Simulation summary

## Mo2Se3S (space group P3m1)
DFT-r2SCAN results
remark: signs depend on the cell's orientation
SHG coefficient d33: -24.7 pm/V
SHG coefficient d22: -5.17 pm/V
SHG coefficient d31: -1.34 pm/V

## CuAgZr2 (space group P4mm)
MS-PBEl results
DOS near EF (about ±0.2 eV): 0.571 states/eV per atom
mean carrier speed at the Fermi energy: 4.850 10⁵ m/s

## Sc5CuSe8 (space group F-43m)
DFT-r2SCAN results
shear elastic modulus: 22.3 GPa
Young's modulus: 60.2 GPa
Poisson coefficient: 0.35
density: 4.48 g/cc
bulk modulus (K): 66.8 GPa
universal anisotropy index A^U: 0.44

## GaTa4C2 (space group Cmcm)
DFT-r2SCAN results
ρλ along the worst axis: 28.8 ×10⁻¹⁶ Ω m²

## C28H20N2O2S2 (space group P21/c), P = 0.5 GPa
rVV10 results
average volume per atom: 10 Å³ per atom
measured: C28H20N2O2S2 (P21/c) at ambient pressure: volume 10.08 Å³/atom (123 K, diffraction)

## PaSnSb (space group I4/mmm)
DFT-r2SCAN results
density: 9.64 g/cc
formation energy ΔEcp relative to the most competing phases: 5 meV per atom
E_coh per atom: 4.58 eV/atom
DOS at EF: 0.68 per eV per atom

## Al5PtNiLa (space group Imm2)
DFT-r2SCAN results
main component Vzz of the EFG tensor at La: 15.0 ×10²¹ V/m²
lanthanum electric field gradient (EFG) asymmetry parameter: 0.06
unsigned quadrupole coupling constant (QCC) of La: 74.8 MHz
highest La NQR frequency: 16.0 MHz
main component Vzz of the EFG tensor at Ni: 1.37 ×10²¹ V/m²
nickel electric field gradient (EFG) asymmetry parameter: 0.74

## GaSc3O6 (space group R-3), Ga vacancy defect, Wyckoff position 3b at (0, 0, 0.5)
r2SCAN with HSE06 band edges results
ZPL energy for electron capture by the -2 charge state: 4.38 eV
dFC (electron capture, initial charge state -2): 1.02 eV
average phonon energy ⟨ħω⟩ for electron trapping at a defect of charge -2: 60 meV
lower bound on the HR factor for electron capture at charge -2: 16.9
classical barrier for nonradiative electron capture in the -2 charge state: 2.76 eV
peak photon energy emitted if electron capture by the -2 charge state is radiative: 3.36 eV

## A-type Y2O3, uniaxial ε_[11-20] = -3%, ε⊥ = 0
B3PW91 results
theoretical smallest valence-to-conduction band gap at the same k-point: 6.536 eV
measured: unstrained Y2O3 (Ia-3): band gap 5.6 eV (approximate value)

## MgFe2O4 (space group Imma)
r2SCAN+U results
K0: 184 GPa
measured: MgFe2O4 (inverse spinel, Fd-3m): bulk modulus 182 GPa (powder)

## MoW2NbB4 (space group Amm2)
DFT-r2SCAN results
44 component of the elastic stiffness tensor in Voigt notation: 236 GPa
55 component of the elastic stiffness tensor in Voigt notation: 213 GPa
66 component of the elastic stiffness tensor in Voigt notation: 266 GPa

## Ru (10-10)/Ba2ZnO3 (001)
r2SCAN+rVV10 results
shortest nearest-neighbor distance across the interface: 2.01 angstrom
interface dipole: 2.42 eV

## NbTi3RbO9 (space group Pmn21)
DFT-r2SCAN results
electron band mass: 2.00 m0

## AgYBaSe3 (space group Cmcm), Ba-site La, defect formation energy minimized over growth conditions
r2SCAN+rVV10 with HSE06 band edges results
energy of defect formation with the Fermi level at the gap centre: 0.68 eV

## SrV(BO3)2 (space group P-1), (100) surface, ending in half a plane of O over B, O, half a plane of O and SrV
r2SCAN+U results
vertical relaxation of surface oxygen (negative towards the centre of the slab): -1.88 angstrom

## Sr2Ge (001)/YTaO4 (001)
r2SCAN+rVV10 results
work per unit area to separate the interface into two free surfaces: 0.997 J/m2
shortest nearest-neighbor distance across the interface: 2.42 angstrom
interface dipole: -1.91 eV

## CuAu5Mn (space group P4/mmm), neutral Mn vacancy defect, 28-atom host supercell, chemical potentials taken from the elemental phases
PET-OMat-S (machine-learned potential) results
formation energy: 0.5 eV

## CsGeB3O7 (space group Pna21)
PBE0 results
theoretical direct gap Eg^dir: 7.40 eV
measured: band gap 5.76 eV

## Rh5Ga6 (space group Immm)
DFT-r2SCAN results
imaginary part of the dielectric constant due to interband transitions at 3 eV: 11
imaginary part of the dielectric constant due to interband transitions at 5 eV: 6.3

## K2Zn3F8 (space group C2/m)
DFT-r2SCAN results
effective hole mass along the crystallographic c axis: 3.6 m0
hole effective mass along b: 7.0 m0

## KP4N7 (space group Pnma)
DFT-r2SCAN results
average volume per atom: 12 Å³ per atom

## Ga11PdCa (space group P-1), neutral Ga vacancy defect (7-fold site), supercell size: 26 atoms
r2SCAN+SOC results
DOS near EF (about ±0.4 eV): 0.340 states/eV per atom

## AlBa3Sb3 (space group Cmce)
DFT-r2SCAN results
magnetic moment per atom: 0.0 μ_B/atom

## TaZrMg2N4 (space group Cmmm)
RPA@r2SCAN results
energy relative to the P2/m ordering: -23.41 meV per atom